First-principles data

Calculations on Sr2RhAuC (P4/mmm) with DFT (r2SCAN) yield a volume of 23 Å³/atom.
With DFT (r2SCAN), we obtain for Ti$_{2}$VPd$_{9}$ (P4/mmm) a volume of 15 Å³/atom.
With MACE-MPA-0 (machine-learned potential), we obtain for BaPbBO$_{3}$Br (P3) (biaxially strained by -2.4% in the (0001) plane) a volume of 24 Å³/atom.
With DFT (r2SCAN), we obtain for ordered Ba$_{0.5}$Ca$_{0.5}$PdAl$_{2}$ (Amm2) a volume of 23 Å³/atom.
Calculations on Ba$_{4}$Ca$_{3}$ (I4/mmm) with DFT (r2SCAN) yield a volume of 57 Å³/atom.
With r2SCAN+rVV10, we obtain for Ca$_{3}$In$_{4}$Sn (I4/mcm) a volume of 28 Å³/atom.
Calculations on Ba$_{25}$TiF$_{54}$ (P1) with DFT (r2SCAN) yield a volume of 20 Å³/atom.
Experimentally, Sc2Si2O7 (C2/m) at ambient pressure has a volume of 11.47 Å³/atom (diffraction). With hybrid DFT (HSE06), we obtain for thortveitite-type Sc$_{2}$Si$_{2}$O$_{7}$ (at p = 5 GPa) a volume of 11 Å³/atom.
Calculations on CsPu$_{2}$Cl$_{11}$ (Ibam) with r2SCAN+U yield a volume of 38 Å³/atom.
With DFT (r2SCAN), we obtain for TiNbAs (Pmmn) a volume of 17 Å³/atom.
With DFT (r2SCAN), we obtain for MnMo$_{2}$S$_{4}$ (C2/m) a volume of 17 Å³/atom.
With r2SCAN+rVV10, we obtain for Fr5Br4F (I4) a volume of 45 Å³/atom.
Calculations on Pb$_{5}$Bi$_{2}$Po$_{2}$S$_{6}$ (P$\bar{3}$m1) with r2SCAN+rVV10 yield a volume of 28 Å³/atom.
Calculations on RbTlAg$_{2}$Te$_{2}$ (P$\bar{3}$m1) with PET-MAD-S 1.6 (machine-learned potential) yield a volume of 32 Å³/atom.
Calculations on Fe5Li (P4/mmm) with hybrid DFT (HSE06) yield a volume of 13 Å³/atom.
Calculations on Hf$_{4}$Ga$_{2}$BC (R3m) (superlattice with a 1 + 1 repeat) with DFT (PBEsol) yield a volume of 17 Å³/atom.